Formula	Symmetry	Case	expt.	Method	Remark	Result
filled skutterudite CeFe₄P₁₂	-	-	-	r2SCAN	-	vibrational free energy (50 K) 58 meV/atom; vibrational free energy (100 K) 57 meV/atom; vibrational free energy (200 K) 50 meV/atom; vibrational free energy (298 K) 35 meV/atom; vibrational free energy (600 K) -50 meV/atom; vibrational free energy (1000 K) -220 meV/atom
NaLiSnAs2	C2/m	-	-	r2SCAN+rVV10	-	volume 24.7 Å³/atom
CaGd₂O₃(110) surface	I4/mmm	-	-	r2SCAN	-	work function 3.14 eV
NaNdTe₂	R-3m	-	-	r2SCAN+rVV10	-	electron mass (in the ab plane) 0.39 m_e; electron mass (along c) 0.56 m_e
SrCa5Ag6	P2/m	-	-	r2SCAN	-	wavelength (dip in reflectance) 690 nm; reflectance (dip in reflectance) 53 %
Ca₆IrZn₂	P2₁/c	-	-	r2SCAN	-	plasma frequency 2.20 eV; rms Fermi velocity 3.03 ×10⁵ m/s; resistivity times mean free path 33.3 ×10⁻¹⁶ Ω m²; lowest plasma frequency 1.92 eV; highest plasma frequency 2.37 eV; resistivity times mean free path along best axis 29.0 ×10⁻¹⁶ Ω m²
HgNF	P2₁/c	-	-	r2SCAN+rVV10	-	hole mass (along b) 0.46 m_e; hole mass (at 14° from c) 3.5 m_e; hole mass (at 14° from the normal to the bc plane) 9.8 m_e
4H-PbI₂	-	-	-	r2SCAN+rVV10	-	vibrational free energy (50 K) 9 meV/atom; vibrational free energy (100 K) -4 meV/atom; vibrational free energy (200 K) -45 meV/atom; vibrational free energy (298 K) -99 meV/atom; vibrational free energy (600 K) -308 meV/atom; vibrational free energy (1000 K) -645 meV/atom
HfSi2O6	C222	at 10 GPa	-	HSE06@PBE	-	calculated band gap 6.63 eV
SrI2	Pbca	-	cohesive energy = 234.3 kcal/mol (298 K), density = 4.41 g/cm³, formation enthalpy = -562 kJ/mol (quoted from a thermochemical compilation)	r2SCAN+rVV10	-	energy above hull 0.0 meV/atom; cohesive energy 3.56 eV/atom; density 4.59 g/cm³; formation energy with spin-orbit coupling -1.922 eV/atom
W4MoCr5	P4/mmm	-	-	r2SCAN	-	magnetisation 0.036 T; spin polarisation at Fermi level -32 %
CaTi₂N₃	Immm	-	-	TM	-	energy of formation -1.57 eV/atom
GaAl₄N₅	Immm	-	-	PET-OMAD-S (machine-learned potential)	-	lowest optical phonon at the zone centre (negative if imaginary) 167.7 cm⁻¹
LaMg₂MnN₄	Pmn2₁	-	-	r2SCAN	-	energy above hull 82 meV/atom; cohesive energy 4.64 eV/atom; density 4.50 g/cm³
wurtzite MgTe	-	-	a = 4.53, c = 7.34 Å (wurtzite)	RPBE	-	lattice constant a 4.661 Å; lattice constant c 7.583 Å
VNiRuRh	Pmmm	-	-	r2SCAN	-	interband ε2 (0.5 eV) 51; interband ε2 (0.75 eV) 70; interband ε2 (1 eV) 81; interband ε2 (1.25 eV) 77; interband ε2 (1.5 eV) 68; interband ε2 (2 eV) 51
Co₄ZnIn₃	P4/mmm	-	-	PBEsol	-	bulk modulus 161 GPa
SrIr₄In₂Ge₄	I-42m	-	-	r2SCAN	-	gap slope with pressure 5.8 meV/GPa; calculated gap slope with log volume -0.84 eV; calculated least direct gap slope with log volume -0.75 eV; hydrostatic bulk modulus 145 GPa
NdPdSb	P63/mmc	121Sb Mössbauer spectrum	-	r2SCAN	-	isomer shift against InSb (Sb) 2.17 mm/s; quadrupole coupling (Sb) 3.38 mm/s; field gradient Vzz (Sb) -7.71 ×10²¹ V/m²; field gradient's asymmetry (Sb) 0.00
Be₃AlTi₄N₇	P3m1	-	-	PBEsol	-	density 4.40 g/cm³; energy above competing phases 55 meV/atom; states at Fermi level 0.24 per eV per atom
AlN(000-1) contacted by AuGa	-	-	-	r2SCAN with HSE06 band edges	this method failed its lab check	electron barrier 2.76 eV; hole barrier 2.85 eV
CaAu₂Sn₃	C2/m	-	-	r2SCAN	-	elastic constant (C44) 22.1 GPa; elastic constant (C55) 14.7 GPa; elastic constant (C66) 20.1 GPa; elastic constant (C15) -8.3 GPa; elastic constant (C25) -3.0 GPa; elastic constant (C35) -0.8 GPa
Na(110) [Im-3m] on top of RbDyO₂(0001) [R-3m]	-	-	-	r2SCAN+rVV10	-	shortest distance across 4.41 Å; interface dipole 1.42 eV
Mg2RuH6	Fm-3m	(111) surface, ending in MgH3 over Ru, from the bulk band edges	-	r2SCAN	-	surface electron affinity 2.20 eV